First-principles data

Task: estimate the HSE06 hybrid DFT result for C4H6ClCuN10 (space group P2/c).
Answer: calculated Eg 1.40 eV

Q: What does r2SCAN meta-GGA give for O5Ti4 (space group No. 87) ((100) biaxial strain, ε∥ = +2%, ε⊥ = 0)?
A: The calculated Eg is 0.00 eV.

Experimentally, CuInTe2 (chalcopyrite, I-42d) has a band gap of 0.97 eV (single crystal, 1.1e+17 carriers per cm³, 300 K, n-type, annealed in In, optical absorption).
Q: What does r2SCAN0 give for chalcopyrite CuInTe2 (ε_[001] = -1.5%, uniaxial)?
A: The calculated Eg is 1.85 eV.

In the lab, Bi4O12Si3 (I-43d) shows an optical gap of 4.35 eV (single crystal, transmission cut-off wavelength).
Q: What does r2SCANh give for eulytine (Bi4O12Si3)?
A: The calculated Eg is 5.35 eV.

Task: estimate the LDA+SOC result for RbLi2BN2 (space group I4/mmm) (on the lattice of KLi2BN2).
Answer: calculated Eg 3.40 eV

Task: estimate the r2SCAN+rVV10 result for W2MoSnC4 (space group P3m1).
Answer: calculated Eg 0.00 eV

Q: What does PBEsol+D3(BJ) give for GeO6SiSr2 (space group No. 225)?
A: The calculated Eg is 1.15 eV.

Q: What does HSE06 hybrid DFT give for Ca4MgSi2N6 (space group Fddd)?
A: The calculated Eg is 3.65 eV.

Task: estimate the HSE06 hybrid DFT result for F12K2Rh3Tl (space group No. 166).
Answer: calculated Eg 2.83 eV

Task: estimate the DFT-LDA result for AgBeCuSnTe4 (space group No. 82).
Answer: calculated Eg 0.00 eV

Task: estimate the DD-r2SCANH with spin-orbit coupling result for MoO6SeZn (space group No. 18).
Answer: calculated Eg 5.25 eV

Task: estimate the r2SCAN+U result for O8Ra3Ti3 (space group No. 2).
Answer: calculated Eg 0.27 eV

Q: What does HSE06 hybrid DFT give for F6YZr (space group No. 225)?
A: The calculated Eg is 0.00 eV.

Task: estimate the HSE06 hybrid DFT result for Ba2NpO2(PO4)2 (space group C2/m).
Answer: calculated Eg 3.70 eV

Q: What does HSE06 hybrid DFT give for Ga2Al2Te3SSe2 (space group P1)?
A: The calculated Eg is 1.50 eV.

Task: estimate the r2SCAN meta-GGA result for Cu3GeNbO11Ta2 (space group No. 15).
Answer: calculated Eg 1.50 eV

Q: What does HSE06 hybrid DFT give for Br4Cs2KRb (space group No. 10)?
A: The calculated Eg is 5.52 eV.

Measurements on CuSSe (phase not stated) find a band gap of 0 eV (a metal, no gap).
Q: What does r2SCAN meta-GGA give for CuSSe (space group No. 198)?
A: The calculated Eg is 0.00 eV.

Q: What does DFT-LDA give for Cu4PbS4Se2Si (space group No. 8)?
A: The calculated Eg is 0.00 eV.

When NaNbO3 (orthorhombic perovskite, Pbcm) is measured, the band gap is 3.45 eV.
Q: What does r2SCANh give for NaNbO3 (space group R3c)?
A: The calculated Eg is 4.19 eV.

Q: What does DFT-LDA give for CrSe4Te2W2 (space group No. 156) ((0001) biaxial strain, ε∥ = +1.5%, ε⊥ = 0)?
A: The calculated Eg is 0.55 eV.

Task: estimate the PBEsol+DMFT result for AuCoCu (space group No. 156) (+2% biaxial strain parallel to (11-20)).
Answer: calculated Eg 0.00 eV

Q: What does HSE06 hybrid DFT give for Al6ScY2Zn6 (space group No. 69) (ε_[001] = +2.4%, uniaxial)?
A: The calculated Eg is 0.00 eV.

Q: What does r2SCAN meta-GGA give for YSiH (space group Cmcm)?
A: The calculated Eg is 0.00 eV.

Q: What does HSE06 hybrid DFT give for BaO5Tm2Zn (space group No. 62) (remark: 4f levels left out)?
A: The calculated Eg is 4.73 eV.

Q: What does HSE06 hybrid DFT give for IOV (space group No. 59)?
A: The calculated Eg is 1.70 eV.

Task: estimate the vdW-DF-cx result for In2S3Sb2Se3 (space group No. 160) (-2% biaxial strain parallel to (0001)).
Answer: calculated Eg 0.84 eV

Q: What does HSE06 hybrid DFT give for CsS3 (space group No. 2)?
A: The calculated Eg is 2.40 eV.

Task: estimate the r2SCAN meta-GGA result for CuScTe2 (space group No. 122).
Answer: calculated Eg 1.18 eV

Q: What does r2SCAN meta-GGA give for Bi3Hf4 (space group No. 220)?
A: The calculated Eg is 0.00 eV.

Q: What does revTPSS give for CdPt2Sc (space group No. 225)?
A: The calculated Eg is 0.00 eV.

Task: estimate the HSE06 hybrid DFT result for H7IrMg2 (space group No. 166).
Answer: calculated Eg 5.09 eV